First-principles data

Calculations on wurtz-stannite AgCd2GaSe4 with HISS yield a calculated smallest direct gap of 1.975 eV and a directionally averaged hole effective mass (harmonic mean) of 0.378 m_e. Experiment gives it a band gap of 1.7 eV (293 K, optical absorption edge).
With HSE06 hybrid DFT, we obtain for Bi4ZrSi5O18 in Pm a ΔE_f of -2.34 eV atom⁻¹.
With r²SCAN with spin–orbit coupling, we obtain for Fe(SeO3)2 in P21/c a μ₀M_spin of 0.35 T.
With r²SCAN+rVV10, we obtain for Na6ICl5 in C2/m a ΔE_f of -2.01 eV atom⁻¹.
Calculations on Cs3ScF6 in P4/mnc with r2SCAN meta-GGA yield a closest Sc–F contact distance of 2.02 Å and a closest Cs–F contact distance of 2.88 Å.
With r2SCAN meta-GGA, we obtain for Rh5Zn4Sn in P4/mmm a closest Rh–Zn contact distance of 2.57 Å and a closest Rh–Sn contact distance of 2.68 Å.
With r²SCAN+U, we obtain for LiMnGeO4 in Imma a closest Ge–O contact distance of 1.90 Å, a closest Mn–O contact distance of 1.94 Å and a closest Li–O contact distance of 1.98 Å.
Calculations on BaMn3(P2O7)2 in P21/c with r²SCAN+U yield a Weiss temperature θ_W of -14 K.